Simulation summary

Calculations on a N dopant on a S site (N_S) in Zn4CdTe4S (space group Imm2) with DFT-HSE06 yield a transition level above valence band (0/-1) of 0.05 eV and a transition level below conduction band (0/-1) of 1.97 eV.
With r2SCAN+rVV10, we obtain for BaRbSb (space group P63/mmc) a hole mass (in the ab plane) of 0.40 m_e and a hole mass (along c) of 0.12 m_e.
Calculations on Zr6FeAl2 on a β-Ga2O3 (100) substrate with r2SCAN with HSE06 band edges (remark: this method failed its lab check) yield an electron barrier of 0.04 eV and a hole barrier of 4.14 eV.
In experiments on ScPd2Sn (Fm-3m), the volume is 17.19 Å³/atom (diffraction). Calculations on Heusler ScPd2Sn (space group Fm-3m) with r2SCAN+rVV10 yield a volume of 17 Å³ per atom.